DFT-PBEsol run on K5Br4I [C2/m, No. 12] (remark: doubtful) finished: m_h* (harmonic average over directions) = 1.523 mₑ
DFT (r2SCAN) run on TiCu2Al3 [Cmmm] finished: electric field gradient V_zz at Ti = -0.83 ×10²¹ V/m², η of the EFG at Ti = 0.36, absolute value of the nuclear quadrupole coupling constant of titanium = 4.96 MHz, highest NQR transition frequency for Ti = 1.05 MHz, electric field gradient V_zz at Cu = 1.51 ×10²¹ V/m², η of the EFG at Cu = 0.32
DFT (r2SCAN) run on Ba2GdTaO6 [C2/m] finished: nearest-neighbour bond length d(Ta–O) = 2.00 Å, nearest-neighbour bond length d(Gd–O) = 2.28 Å, nearest-neighbour bond length d(Ba–O) = 2.75 Å
rVV10 run on HfNbTe4 [P-3m1, No. 164], tantalum atom occupying a niobium lattice site, 1 in 4 finished: ΔE_sub = 0.3 eV
r2SCAN+rVV10 run on SrScSb [I4/mmm, No. 139] finished: nearest-neighbour bond length d(Sc–Sb) = 3.09 Å, nearest-neighbour bond length d(Sr–Sb) = 3.38 Å
DFT (r2SCAN) run on hcp Cd, no spin finished: volumetric mass density = 8.51 g/cm^3, cohesion energy = 1.08 eV per atom, density of states at the Fermi energy = 0.22 per eV per atom; vs observed: Cd (P63/mmc): cohesive energy = 1.16 eV per atom (sublimation energy); Cd (distorted hexagonal, P63/mmc): density = 8.65 g/cm³
DFT (r2SCAN) run on TiIrCu [Cmcm, No. 63], at 5 GPa finished: lowest q = 0 optical phonon frequency ν_opt (minus sign if imaginary) = 10.48 cm⁻¹
optPBE-vdW run on MnCN2 [P-6m2, No. 187], on the lattice of FeCN2 finished: near-Fermi-level density of states (DOS, window half-width ≈ 0.4 eV) = 0.296 states/eV per atom, maximum spin magnetic moment on a single atom = 4.172 μ_B
HSE06 + SOC run on Si0.5625Ge0.34375Sn0.09375/Si heterostructure, (001) orientation, at the in-plane lattice constant of Si0.75Ge0.25 finished: band offset CBM(Si) − CBM(Si0.5625Ge0.34375Sn0.09375) = -0.253 eV, band offset VBM(Si0.5625Ge0.34375Sn0.09375) − VBM(Si) = 0.543 eV, theoretical band gap of Si0.5625Ge0.34375Sn0.09375 = 0.671 eV, theoretical band gap of Si = 0.961 eV
SevenNet-0 (machine-learned potential) run on Ba2GeSe4 [Ama2, No. 40] finished: V/N = 34 Å3/atom; vs observed: Ba2GeSe4 (P21/m): volume = 30.72 Å³/atom (diffraction)
HSE06+D3 run on Bi2Sb4STe8 [Cm] finished: V/N = 32 Å3/atom
r2SCAN + SOC run on K2RaMnV2O8 [P-3m1] finished: spin contribution to the magnetization = 0.27 T
DFT (r2SCAN) run on amorphous Hf0.38Zr0.36Ta0.26O2.13 (remark: a learned potential made the glass) finished: static dielectric constant ε_0 = 21.614
N12 run on CaIr2SiPb [I4mm, No. 107] finished: lowest q = 0 optical phonon frequency ν_opt (minus sign if imaginary) = 91.36 cm⁻¹
MACE-MPA-0 (machine-learned potential) run on LiBaScAs2 [I-4m2] finished: bulk modulus K = 42 GPa
rVV10 run on ZrPtSSe3 [Pm, No. 6], 2D sheet, 2 layers finished: energy of cleavage = 0.5 J m⁻²
DFT (r2SCAN) run on Ir5Al [Cmmm, No. 65] finished: Ir 5d orbital occupancy per atom = 7.9, normalized first moment of the occupied Ir 5d projected density of states about E_F = -3.67 eV, Al 3p orbital occupancy per atom = 2.3, normalized first moment of the occupied Al 3p projected density of states about E_F = -4.93 eV
DFT (r2SCAN) run on Nb2CuIn [P4/mmm] finished: Nb 4d orbital occupancy per atom = 4.3, normalized first moment of the occupied Nb 4d projected density of states about E_F = -1.88 eV, Cu 3d orbital occupancy per atom = 9.7, normalized first moment of the occupied Cu 3d projected density of states about E_F = -3.05 eV, In 5s orbital occupancy per atom = 1.1, normalized first moment of the occupied In 5s projected density of states about E_F = -6.50 eV
r2SCAN+rVV10 run on Sr4P2O(101) covered by DyCl3(010) finished: interfacial work of separation = 0.426 J m⁻², shortest interatomic distance across the interface = 3.02 Å, potential step due to the interface dipole = 1.45 eV
HSE06, as a correction to r2SCAN run on Zr3SiO8 [I-42m, No. 121], (112) surface, against: GaAs (remark: from the mean of two faces 1.0 eV apart) finished: surface ionization potential from the HSE06 hybrid functional = 8.64 eV, E_vac − E_C (HSE06) = 2.98 eV
r2SCAN+rVV10 run on C11H7ClFN3O [P-1] finished: mean atoms-in-molecules (AIM) charge on C = 0.33 e, mean atoms-in-molecules (AIM) charge on H = 0.17 e, mean atoms-in-molecules (AIM) charge on O = -1.22 e, mean atoms-in-molecules (AIM) charge on N = -0.88 e, mean atoms-in-molecules (AIM) charge on Cl = -0.23 e, mean atoms-in-molecules (AIM) charge on F = -0.69 e
DFT (r2SCAN) run on BaVN2 [Cmce, No. 64], (021) surface, top layer Ba, then N finished: surface energy = 1.0 J m⁻²
r2SCAN with HSE06 band edges run on Li2SrGeS4 [I-42m, No. 121], strontium antisite on the lithium site, in the growth that favours it most finished: formation energy in the +1 charge state with the Fermi level at the valence band maximum = -0.41 eV, formation energy in the -1 charge state with the Fermi level at the valence band maximum = 5.64 eV
DFT (r2SCAN) run on Sc2CoSn [P4/mmm] (remark: doubtful: it relaxed to a cell whose proportions differ from the given one's by over 8%) finished: bulk modulus K = 87 GPa
DFT (r2SCAN) run on FrBi(SeO4)2 [R-3, No. 148] finished: effective hole mass parallel to the ab plane = 7.0 mₑ, c-axis hole mass m_h,c = 13 mₑ
r2SCANh run on calcite-type InBO3 finished: theoretical energy band gap = 4.6 eV; vs observed: band gap = 5.4 eV (powder)
r2SCAN with HSE06 band edges run on BaGa on top of a-HfSiO4 (remark: a learned potential made the glass; doubtful) finished: Schottky barrier height for holes = 5.12 eV
a dielectric-dependent hybrid + SOC run on β-Al1.25In0.25Ga0.5O3/β-AlGaO3 heterostructure, (010) orientation, at the in-plane lattice constant of β-Ga2O3 (remark: this method failed a lab check: barrier for holes) finished: band offset VBM(β-Al1.25In0.25Ga0.5O3) − VBM(β-AlGaO3) = -0.118 eV
r2SCAN+rVV10 on a learned potential's paths run on InAlAs2 [R3m, No. 160], aluminum vacancy diffusion, ion charge: 3, path: the easiest finished: migration barrier = 1.74 eV
DFT (r2SCAN) run on NiPt2 [Pnma, No. 62] finished: total DOS at the Fermi energy calculated with SOC = 0.69 per eV per atom, cohesive energy with SOC = 5.04 eV per atom
DFT (r2SCAN) run on AuIrTe4 [P2/m] finished: hyperbolic window width ΔE = 0.00 eV, chroma in the L*a*b* color space = 5.3, CIELAB lightness = 78, a* = -2, CIE 1976 colour parameter b* = 5, solar absorptivity of a planar surface = 48 %
r2SCAN+U run on CsPuO2(CO3) [P63/mmc] finished: Cs 5p orbital occupancy per atom = 5.9, centre of gravity of the occupied Cs 5p states with respect to the top of the valence band = -6.77 eV, Pu 6d orbital occupancy per atom = 1.5, centre of gravity of the occupied Pu 6d states with respect to the top of the valence band = -4.08 eV, Pu 5f orbital occupancy per atom = 5.0, centre of gravity of the occupied Pu 5f states with respect to the top of the valence band = -0.97 eV